Simulation summary

Within GGA-PBEsol, A15 trivanadium silicide (Pm-3n, No. 223) (remark: doubtful) is found to have an E_Hill of 116.0 GPa, a C11 of 250.5 GPa, an aggregate shear-wave velocity VS of 2.627 km/s and a Debye temperature derived from elastic moduli of 381.1 K. When it is measured, the Young's modulus is 213 GPa (ultrasonic), the C11 is 233.6 GPa (single crystal, 77 K, ultrasonic), the transverse speed of sound is 3.82 km/s (by ultrasound) and the Debye temperature is 330 K.